Ionization energy
- lanthanum: 538 kJ/mol
- lead: 716 kJ/mol
- samarium: 545 kJ/mol
- europium: 547 kJ/mol
- cadmium: 868 kJ/mol
- krypton: 1351 kJ/mol